TaMo in P4/nmm, #129, at the lattice parameters of WMo by DFT-r2SCAN => resistivity at 300 K 4.5 μΩ cm
CuAl2-type AgIn2 by DFT-PBEsol => lattice constant a 6.792 Å, lattice constant c 5.665 Å, density 8.578 g/cm³, mean distance to the nearest neighbour 2.899 Å [observed: a = 6.883, c = 5.615 Å (CuAl2 type)]
Sc2InGaO6 in P-3m1, #164 by SevenNet-l3i5 (machine-learned potential) => volume 12.6 Å³ per atom
AlB2N3 in I-4m2, #119, (001) plane strained biaxially by -0.8% by revPBE => energy relative to the unstrained cell 1.900 meV/atom, mean in-plane stress, positive in tension -4.851 GPa
Ba2ZnSe3 in Pnma, #62 by r2SCAN+rVV10 => calculated least direct gap 2.12 eV
RbBiO3 in Pmmm, #47 by r2SCAN+rVV10 => formation energy -1.25 eV per atom
Sc3InN4 in Pm-3m by DFT-r2SCAN => volume 11.7 Å³ per atom
C3S2Cl4 in Cmcm, #63 by a learned potential, harmonic, on a structure that the potential relaxed and DFT didn't => lowest optical phonon at Γ (negative if imaginary) by a learned potential 12 cm⁻¹, highest phonon at Γ without the LO shift by a learned potential 1436 cm⁻¹, lowest phonon among the waves that double the cell (negative if imaginary) by a learned potential -21 cm⁻¹, most imaginary phonon (negative, or 0 if there is none) by a learned potential -21 cm⁻¹, top of the phonon spectrum by a learned potential 1436 cm⁻¹
NbSSe, sheet, two layers, parallel, Se over S by DFT (LDA) => density of states within about 0.2 eV of the Fermi level 0.903 states/eV per atom
Th3IrGa2Al3 in P-62m, #189 by DFT-r2SCAN => density 9.41 g/cm³, energy above competing phases 21 meV/atom, cohesive energy 5.35 eV/atom, states at Fermi level 0.31 per eV per atom
Na2ZnGeO4 in Pc by DFT-HSE06 => calculated band gap 4.56 eV
rhombohedral YOCl by an estimate of Ce³⁺'s light (PBEsol ΔSCF and a learned potential's force constants, scaled to measurement) => estimated energy of Ce³⁺'s 5d-4f emission 2.92 eV
Ga2AsSb in R3m, #160, Se substitutional on Sb (Se_Sb) (site 2 of 2), sublattice concentration 1/8 by DFT-PBEsol => density of states within about 0.4 eV of the Fermi level 0.103 states/eV per atom
FeGeSe2 in Pc, #7 by DFT-r2SCAN => formation energy -0.27 eV per atom
RbBF4 in F-43m by DFT-PBE => volume 20.3 Å³ per atom [observed: RbBF4 (Pnma): volume 15.61 Å³/atom (diffraction)]
SrLaH4 in P4/mmm, #123 by phonons alone in r2SCAN, at 300 K => mean free path of electrons at 300 K in r2SCAN 6.8 nm
Zn2SSe in P-4m2, -1% biaxial strain in the (001) plane by DFT (LDA) => volume 20.0 Å³ per atom
KMn3O6 in Cmcm, #63 by DFT-r2SCAN => density 3.58 g/cm³, energy above competing phases 5 meV/atom, cohesive energy 4.84 eV/atom
Zn2H2(BF4)F in Cm, #8 by DFT-r2SCAN => volume 12.0 Å³ per atom
Ti2MnBe in Fm-3m by DFT-r2SCAN => phonon-limited resistivity at 300 K along the best direction in r2SCAN 27.56 μΩ cm
2H-SnS2 in P-3m1, #164, (0001) plane strained biaxially by -0.5% by DFT (LDA) => hole mass (harmonic mean over directions) 0.420 m_e, energy relative to the unstrained cell 0.534 meV/atom, mean in-plane stress, positive in tension -0.800 GPa
Nb2Ni3CdSn3 in I-4m2 by DFT-r2SCAN => density 8.39 g/cm³, energy above competing phases 25 meV/atom, cohesive energy 4.41 eV/atom, states at Fermi level 0.13 per eV per atom
Mn2Ir4AlSb in P4/mmm, #123 by DFT-r2SCAN => density 14.60 g/cm³, cohesive energy 5.61 eV/atom, states at Fermi level 0.336 per eV per atom
mixed-valence perovskite CsAuI3 by DFT-HSE06 => calculated band gap 1.06 eV [observed: band gap 1.31 eV (mixed-valence double perovskite, direct)]